Simulation summary

## tetragonal Nb1 O1 Sb1 (P4/nmm)
r2SCAN results
density: 6.71 g cm⁻³
energy relative to competing phases: 324 meV/atom
cohesive energy (E_coh): 5.17 eV/atom
electronic density of states at the Fermi level N(EF): 0.44 per eV per atom

## PbSi2C3 (Imm2), Ga substituting for Si, 1 in 10
PBE results
a: 3.261 angstrom
b-axis length: 9.972 angstrom
c: 4.755 angstrom
average distance from the impurity site to the 4 nearest atoms: 2.045 angstrom
change in cell volume per atom: 1.398 %

## KBe2H5 (P321)
r2SCAN results
density: 1.14 g cm⁻³
energy relative to competing phases: -3 meV/atom
cohesive energy (E_coh): 2.75 eV/atom

## crystal of germanium grown at 575 °C with gallium impurities at a density of 10^19.8 cm⁻³
VASP (PBEsol with hybrid band edges) results
log10 hole carrier concentration (cm-3): 19.80
supersaturation in energy terms: -0.284 eV

## RuNiGe2 (P4/mmm)
r2SCAN results
electronic density of states near the Fermi level (within about 0.2 eV): 0.464 states/eV per atom
average vF: 4.513 10⁵ m/s

## monoclinic Co3 Si5 Y2 (C2/c)
r2SCAN results
formation energy per atom: -0.71 eV/atom

## cubic Au1 Y1 (Pm3̄m), at the lattice parameters of LuAu
RPBE results
electronic density of states near the Fermi level (within about 0.2 eV): 0.599 states/eV per atom
average vF: 6.045 10⁵ m/s
free-carrier plasma energy averaged over all directions: 5.296 eV
ρ × λ (directional average): 12.28 10⁻¹⁶ Ω m²

## rhombohedral F3 Li1 Ni1 (R3c)
r2SCAN+U results
density: 4.06 g cm⁻³
energy relative to competing phases: 9 meV/atom

## 3R-WS₂ (R3m)
GFN1-xTB (tight binding) results
remark: doubtful: it relaxed to a cell whose proportions differ from the given one's by over 8%
mean atomic volume: 16.9 A^3/atom
measured: volume 17.74 Å³/atom (diffraction)

## tetragonal Cu2 Hf1 Si2 (I4/mmm)
r2SCAN, harmonic results
minimum optical phonon frequency at q = 0 (r2SCAN, imaginary given as negative): 135 1/cm
max. phonon frequency at q = 0 (r2SCAN, without NAC): 542 1/cm
minimum r2SCAN phonon frequency at cell-doubling zone-boundary points (negative if imaginary): 78 1/cm
softest unstable phonon frequency calculated with the r2SCAN functional (negative, or 0 if there is none): 0 1/cm
maximum phonon frequency (r2SCAN): 542 1/cm
r2SCAN phonon frequency averaged over all modes: 228 1/cm

## trigonal C1 N2 Ta1 V2 (P3m1)
PBEsol results
density: 9.528 g cm⁻³
average nearest-neighbor distance: 2.092 angstrom
a: 2.830 angstrom
c: 8.113 angstrom
average distance from the V site to its 6 nearest neighbors: 2.082 angstrom

## cubic K1 O3 Ta1 (Pm3̄m), uniaxially strained by -3% along [001]
HSE06@PBE results
computed Eg^dir: 4.545 eV
measured: unstrained K1 O3 Ta1 (Pm-3m): smallest direct gap 4.15 eV (295 K, spectroscopic ellipsometry)

## zincblende GaAs, pressure: 1.5 GPa
PBE results
mean atomic volume: 23.5 A^3/atom
measured: GaAs (F-43m) at ambient pressure: volume 22.59 Å³/atom (diffraction)

## hexagonal Al2 Lu1 (P6/mmm)
r2SCAN+rVV10 results
mean atomic volume: 19.3 A^3/atom

## monoclinic Na2 O7 Si3 (C2/c), compare: mixture
LDA against the same mixture results
ΔE_LDA vs. competing-phase mixture: 9 meV/atom

## zincblende CdSe (F4̄3m), (001) biaxial strain, ε∥ = +1%, ε⊥ = 0
GLLB-SC results
conduction-band effective mass: 0.09 m_0
measured: CdSe (F-43m): electron mass 0.119 m_e (film, doped, 10.5 nm, 4.2 K, cyclotron resonance)